Computed values

Task: estimate the r2SCAN+rVV10 result for amorphous Si68Al32 oxide (remark: a learned potential made the glass).
Answer: S$_{vib}$ at T = 300 K 1.72 k_B per atom and zero-point energy 101 meV atom⁻¹

Task: estimate the PET-MAD, harmonic, on a structure that the potential relaxed and DFT didn't result for ZrTi$_{2}$C (space group R-3m).
Answer: upper edge divided by lower edge of the lowest-frequency gap in the phonon spectrum computed with a machine-learning force field (1 without a gap) 1.12, MLIP zero-point energy E$_{ZPE}$ 56.1 meV atom⁻¹ and vibrational entropy at 298 K from a machine-learning potential 91.6 J/(mol K)

Q: What does DFT-r2SCAN give for CaCu$_{2}$Ge (space group P6$_{3}$/mmc)?
A: The energy above the hull (EAH) is 82 meV atom⁻¹, the cohesive energy of the solid is 3.74 eV atom⁻¹, the Fermi-level density of states is 0.31 per eV per atom, the bare Sommerfeld coefficient is 2.88 mJ/(mol K²) and the mass per unit volume is 5.41 g/cm³.

Task: estimate the PBEsol+DMFT result for Ni$_{5}$Al$_{3}$ (space group Cmmm).
Answer: Sommerfeld parameter γ 8.992 mJ/(mol K²)

Q: What does DFT-r2SCAN give for YNiSi$_{3}$ (space group Cmmm)?
A: The average atomic volume at 300 K is 16.42 Å³ per atom, the density at 300 K is 4.69 g/cm³, the static-lattice bulk modulus is 126 GPa, the bulk modulus at 0 K is 123 GPa, the bulk modulus at 300 K is 121 GPa and the constant-pressure heat capacity at 300 K is 111.5 J/(mol K).
In the lab, YNiSi3 (Amm2) shows a volume of 16.59 Å³/atom (diffraction).

Task: estimate the PBEsol+DMFT result for NiVO$_{4}$ (space group P2/c) (at 3 GPa).
Answer: Sommerfeld parameter γ 31.530 mJ/(mol K²)

Task: estimate the DFT-r2SCAN result for Au$_{10}$In$_{3}$ alloyed with Pt at 2 of 20 Au positions and Al at 1 of 6 In positions.
Answer: relative formation volume -6.05 %, heat of formation (ΔH$_{form}$) -0.176 eV/atom and reaction energy for formation from competing phases 0.045 eV/atom

Task: estimate the DFT-r2SCAN result for CaLaPd5As2 (space group P4/mmm).
Answer: energy above the hull (EAH) 64 meV atom⁻¹, cohesive energy of the solid 4.42 eV atom⁻¹, Fermi-level density of states 0.22 per eV per atom, bare Sommerfeld coefficient 4.77 mJ/(mol K²) and mass per unit volume 8.59 g/cm³

Task: estimate the DFT-r2SCAN result for Ta$_{6}$NbGa (space group Pm-3).
Answer: energy above the hull (EAH) 68 meV atom⁻¹, cohesive energy of the solid 7.20 eV atom⁻¹, Fermi-level density of states 0.66 per eV per atom, bare Sommerfeld coefficient 12.40 mJ/(mol K²), mass per unit volume 14.59 g/cm³ and formation energy per atom including spin-orbit coupling -0.078 eV atom⁻¹

Task: estimate the DFT-r2SCAN result for W$_{59}$Cu$_{29}$Al$_{12}$ amorphous alloy (at.%) (remark: a learned potential made the glass; some cells are partly ordered).
Answer: S$_{vib}$ at T = 300 K 4.21 k_B per atom and zero-point energy 30.5 meV atom⁻¹

Task: estimate the r2SCAN+rVV10 result for ordered Ba$_{0.5}$Sr$_{0.5}$Bi$_{2}$ (space group Pm).
Answer: energy above the hull (EAH) 3 meV atom⁻¹, cohesive energy of the solid 3.16 eV atom⁻¹, Fermi-level density of states 0.17 per eV per atom, bare Sommerfeld coefficient 1.23 mJ/(mol K²), mass per unit volume 8.23 g/cm³ and formation energy per atom including spin-orbit coupling -0.769 eV atom⁻¹

Task: estimate the r2SCAN+rVV10 result for AlSe (space group P-6m2).
Answer: S$_{vib}$ at 50 K 7.8 J/(mol K), S$_{vib}$ at 100 K 21.0 J/(mol K), S$_{vib}$ at 200 K 43.8 J/(mol K), S$_{vib}$ at 298 K 60.8 J/(mol K), S$_{vib}$ at 600 K 93.6 J/(mol K) and S$_{vib}$ at 1000 K 118.6 J/(mol K)

Task: estimate the DFT-r2SCAN result for MgAs$_{2}$O$_{4}$ (space group P4$_{2}$/mbc).
Answer: S$_{vib}$ at 50 K 9.8 J/(mol K), S$_{vib}$ at 100 K 34.3 J/(mol K), S$_{vib}$ at 200 K 88.9 J/(mol K), S$_{vib}$ at 298 K 135.8 J/(mol K), S$_{vib}$ at 600 K 239.4 J/(mol K) and S$_{vib}$ at 1000 K 324.1 J/(mol K)

Task: estimate the DFT-r2SCAN result for Fe-doped Ni$_{3}$Sn$_{4}$ (Fe on 3/9 Ni sites).
Answer: relative formation volume -10.8 %, heat of formation (ΔH$_{form}$) -0.141 eV/atom and reaction energy for formation from competing phases 0.023 eV/atom

Q: What does DFT-r2SCAN give for BaCu$_{2}$Sn$_{2}$ (space group I4/mmm)?
A: The energy above the hull (EAH) is 56 meV atom⁻¹, the cohesive energy of the solid is 3.63 eV atom⁻¹, the Fermi-level density of states is 0.38 per eV per atom, the bare Sommerfeld coefficient is 4.40 mJ/(mol K²), the mass per unit volume is 6.97 g/cm³ and the formation energy per atom including spin-orbit coupling is -0.363 eV atom⁻¹.

Task: estimate the DFT-r2SCAN result for Sr$_{5}$Pt$_{4}$ (space group Pnma).
Answer: energy above the hull (EAH) 0.0 meV atom⁻¹, cohesive energy of the solid 4.37 eV atom⁻¹, Fermi-level density of states 0.24 per eV per atom, bare Sommerfeld coefficient 5.04 mJ/(mol K²), mass per unit volume 8.07 g/cm³ and formation energy per atom including spin-orbit coupling -0.791 eV atom⁻¹

Task: estimate the DFT-r2SCAN result for Nb$_{6}$MnRh (space group Pm-3).
Answer: energy above the hull (EAH) 4 meV atom⁻¹, cohesive energy of the solid 6.08 eV atom⁻¹, Fermi-level density of states 0.81 per eV per atom, bare Sommerfeld coefficient 15.28 mJ/(mol K²) and mass per unit volume 8.68 g/cm³

Task: estimate the r2SCAN+rVV10 result for La$_{4}$BiSbTe$_{2}$ (space group P2/m).
Answer: energy above the hull (EAH) 2 meV atom⁻¹, cohesive energy of the solid 5.07 eV atom⁻¹, Fermi-level density of states 0.46 per eV per atom, bare Sommerfeld coefficient 8.64 mJ/(mol K²), mass per unit volume 6.83 g/cm³ and formation energy per atom including spin-orbit coupling -1.653 eV atom⁻¹

Q: What does PBEsol+DMFT give for Co$_{2}$Fe (space group C2/c)?
A: The Sommerfeld parameter γ is 32.88 mJ/(mol K²).

Task: estimate the PBEsol+DMFT result for Pd2Au2Sn (space group I4/mmm) (on the lattice of Pd2Au2Al).
Answer: Sommerfeld parameter γ 4.140 mJ/(mol K²)

Task: estimate the DFT-r2SCAN result for MgTi$_{3}$ (space group P-6m2).
Answer: energy above the hull (EAH) 103 meV atom⁻¹, cohesive energy of the solid 3.84 eV atom⁻¹, Fermi-level density of states 0.87 per eV per atom, bare Sommerfeld coefficient 8.24 mJ/(mol K²) and mass per unit volume 3.78 g/cm³

Q: What does r2SCAN+rVV10 give for Bi$_{4}$MgTe$_{7}$ (space group P-3m1)?
A: The C$_{V}$ at 50 K is 178 J/(mol K), the C$_{V}$ at 100 K is 256 J/(mol K), the C$_{V}$ at 200 K is 287 J/(mol K), the C$_{V}$ at 298 K is 294 J/(mol K), the C$_{V}$ at 600 K is 298 J/(mol K) and the C$_{V}$ at 1000 K is 299 J/(mol K).

Q: What does DFT-r2SCAN give for Sc$_{6}$CAs$_{2}$ (space group P2$_{1}$/c)?
A: The energy above the hull (EAH) is 1 meV atom⁻¹, the cohesive energy of the solid is 5.10 eV atom⁻¹, the Fermi-level density of states is 0.57 per eV per atom, the bare Sommerfeld coefficient is 11.97 mJ/(mol K²) and the mass per unit volume is 4.08 g/cm³.

Q: What does PET-OMAD-S (machine-learned potential) give for Ga4PAs2Sb (space group P-42m)?
A: The min. optical phonon freq. at Γ (imag. as negative) is 69.62 cm⁻¹, the average linear CTE at 300 K is 5.270 ppm/°C, the Grüneisen parameter at 300 K is 0.596, the constant-pressure heat capacity (Cp) at 300 K is 185.84 J/(mol K) and the S(298.15 K) is 266.64 J/(mol K).

Task: estimate the r2SCAN+rVV10 result for Ca2SnBi2 (space group P63/mmc).
Answer: energy above the hull (EAH) 104 meV atom⁻¹, cohesive energy of the solid 3.24 eV atom⁻¹, Fermi-level density of states 0.19 per eV per atom, bare Sommerfeld coefficient 2.25 mJ/(mol K²), mass per unit volume 6.40 g/cm³ and formation energy per atom including spin-orbit coupling -0.635 eV atom⁻¹

Task: estimate the DFT-r2SCAN result for ordered BaFe$_{2}$As$_{0.5}$P$_{1.5}$ (space group Amm2).
Answer: energy above the hull (EAH) 5 meV atom⁻¹, cohesive energy of the solid 4.35 eV atom⁻¹, Fermi-level density of states 0.11 per eV per atom, bare Sommerfeld coefficient 1.35 mJ/(mol K²) and mass per unit volume 5.56 g/cm³

Task: estimate the PBEsol+DMFT result for TaVSi (space group P4/nmm).
Answer: Sommerfeld parameter γ 4.071 mJ/(mol K²)

Q: What does a learned potential, quasi-harmonic to first order, at constant pressure, without any electrons' part, on a structure that the potential relaxed and DFT didn't give for ScAl$_{3}$Se$_{6}$ (space group P-31c)?
A: The MLIP-predicted specific heat at constant pressure at 300 K is 227 J/(mol K).

Task: estimate the DFT-r2SCAN result for Sr2RhAg3Sn4 (space group P-4m2).
Answer: energy above the hull (EAH) 75 meV atom⁻¹, cohesive energy of the solid 3.47 eV atom⁻¹, Fermi-level density of states 0.48 per eV per atom, bare Sommerfeld coefficient 11.3 mJ/(mol K²), mass per unit volume 7.23 g/cm³ and formation energy per atom including spin-orbit coupling -0.405 eV atom⁻¹

Q: What does DFT-r2SCAN give for BiB$_{2}$O$_{4}$F (space group P3$_{2}$)?
A: The S$_{vib}$ at 50 K is 11.2 J/(mol K), the S$_{vib}$ at 100 K is 35.2 J/(mol K), the S$_{vib}$ at 200 K is 80.8 J/(mol K), the S$_{vib}$ at 298 K is 122.4 J/(mol K), the S$_{vib}$ at 600 K is 224.0 J/(mol K) and the S$_{vib}$ at 1000 K is 314.4 J/(mol K).

Q: What does DFT-r2SCAN give for Ti$_{3}$Ta$_{2}$Nb$_{2}$ (space group C2/m)?
A: The energy above the hull (EAH) is 60 meV atom⁻¹, the cohesive energy of the solid is 6.06 eV atom⁻¹, the Fermi-level density of states is 1.54 per eV per atom, the bare Sommerfeld coefficient is 25.41 mJ/(mol K²), the mass per unit volume is 9.30 g/cm³ and the formation energy per atom including spin-orbit coupling is 0.053 eV atom⁻¹.

Q: What does PBEsol+DMFT give for Ti$_{2}$RuFe$_{2}$IrZnGa (space group I2$_{1}$2$_{1}$2$_{1}$)?
A: The Sommerfeld parameter γ is 40.656 mJ/(mol K²).